First-principles data

| crystal | symmetry | case | functional | volume per atom [Å3/atom] | observed |
|---|---|---|---|---|---|
| Rb3HCl2 | P-3m1 | - | r²SCAN+rVV10 | 32.4 | - |
| M'-type YTaO4 | - | - | vdW-DF3-opt2 | 12.2 | volume 12.21 Å³/atom (diffraction) |
| TiCr5 | C2/m | biaxial ε_∥ = -2.4%, (010) plane | DFT (r2SCAN) | 11.7 | - |
| wurtz-kesterite Cu2ZnSnS4 | - | - | r²SCAN+rVV10 | 19.6 | Cu2ZnSnS4 (I-4): volume 20.02 Å³/atom (293 K, diffraction) |
| MgBe3Se4 | P-43m | biaxial ε_∥ = +1.5%, (001) plane | PET-OMat-S (machine-learned potential) | 20.0 | - |
| Ag3RhHfO5 | P-31m | - | DFT (r2SCAN) | 14.0 | - |
| Rb2NaCu2Cl6 | C2/m | - | r²SCAN+U+rVV10 | 26.9 | - |
| RbPrW2O8 | C2/c | - | DFT (r2SCAN) | 14.2 | - |
| Rb2BiNbO6 | Fm-3m | - | hybrid DFT (HSE06) | 13.8 | - |
| LaZn2Ge2 | I4/mmm | - | DFT (r2SCAN) | 20.0 | - |
| InNiSb | F-43m | - | PET-OMat-S (machine-learned potential) | 20.6 | - |
| Ti5VC3N3 | P3m1 | - | DFT (r2SCAN) | 9.6 | - |
| kagome FeSn | P6/mmm | - | DFT (r2SCAN) | 18.4 | volume 18.15 Å³/atom (diffraction) |
| ErLuV2O8 | I-4 | - | PET-OMat-S (machine-learned potential) | 11.7 | - |
| NbAl12 | Im-3 | - | DFT (r2SCAN) | 17.1 | - |
| WRuCu2 | I4/mmm | - | DFT (PBEsol) | 13.0 | - |
| Lu2ZnO4 | Fd-3m | - | DFT (r2SCAN) | 13.4 | - |
| Ag2HfGeO5 | P2_1/c | - | r²SCAN+rVV10 | 13.1 | - |
| ordered CdS0.2Se0.2Te0.6 | R3m | ε_[0001] = +1.6%, uniaxial | optB88-vdW | 32.6 | - |
| FrBe2(BO3)F2 | R32 | - | DFT (r2SCAN) | 14.1 | - |
| Ba4HfSb4 | P-43n | - | r²SCAN+rVV10 | 41.4 | - |
| MgCuZnCdSe4 | I-4 | - | DFT (r2SCAN) | 24.4 | - |
| KLaSe2 | R-3m | - | DFT (r2SCAN) | 32.4 | - |
| Y3Co2Zn | P4/mmm | - | DFT (r2SCAN) | 20.7 | - |